DFT results

Q: What does PET-OMat-S (machine-learned potential) give for AgMnInTe$_3$ in No. 1 (-1.5% biaxial strain in the (100) plane)?
A: The mean atomic volume is 33.4 Å³ per atom.

Q: What does MACE-MPA-0 (machine-learned potential) give for ZrNbRuN$_3$ in No. 182?
A: The mean atomic volume is 11.0 Å³ per atom.

Task: estimate the r2SCAN meta-GGA result for InGa$_2$Al$_2$P$_5$ in No. 20.
Answer: mean atomic volume 21.3 Å³ per atom

Q: What does r2SCAN+rVV10 give for Bi$_{17}$CmSb$_6$Se$_{36}$ in No. 6?
A: The mean atomic volume is 29.2 Å³ per atom.

Task: estimate the MACE-MPA-0 (machine-learned potential) result for Nb$_3$In in No. 123.
Answer: mean atomic volume 19.1 Å³ per atom
Experiment gives Nb3In (Pm-3n) a volume of 18.64 Å³/atom (diffraction).

Task: estimate the r2SCAN meta-GGA result for Mg$_3$CrN$_4$ in No. 12.
Answer: mean atomic volume 11.6 Å³ per atom

Task: estimate the r2SCAN meta-GGA result for ThFe$_4$Si in No. 156.
Answer: mean atomic volume 15.4 Å³ per atom

Q: What does PET-MAD-S 1.6 (machine-learned potential) give for wurtzite MgSe in No. 186?
A: The mean atomic volume is 26.4 Å³ per atom.

Q: What does r2SCAN+D3(BJ)+SOC give for Y$_2$S$_2$Te in No. 164?
A: The mean atomic volume is 26.2 Å³ per atom.

Q: What does HSE06+D3(BJ) give for C$_{12}$H$_6$Se$_6$ in No. 15?
A: The mean atomic volume is 14.7 Å³ per atom.
Experimentally, it has a volume of 16.01 Å³/atom (295 K, diffraction).

Task: estimate the r2SCAN meta-GGA result for Mg$_2$Cd$_3$S$_4$Se in No. 160 (+1.5% biaxial strain in the (10-10) plane).
Answer: mean atomic volume 25.3 Å³ per atom

Q: What does r2SCAN meta-GGA give for K$_2$MgPt$_2$O$_6$ in No. 12?
A: The mean atomic volume is 13.8 Å³ per atom.

Task: estimate the r2SCAN+U result for Pb(VO)$_2$(PO$_4$)$_2$ in No. 14.
Answer: mean atomic volume 12.6 Å³ per atom
Measurements on it find a volume of 12.56 Å³/atom (diffraction).

Q: What does PET-OMAD-S (machine-learned potential) give for K$_7$NaSe$_4$ in No. 215?
A: The mean atomic volume is 35.4 Å³ per atom.

Q: What does r2SCAN+rVV10 give for B5H9 in I4mm?
A: The mean atomic volume is 9.1 Å³ per atom.
Experiment gives it a volume of 9.85 Å³/atom (diffraction).

Task: estimate the r2SCAN meta-GGA result for LiB$_4$ in No. 71.
Answer: mean atomic volume 7.0 Å³ per atom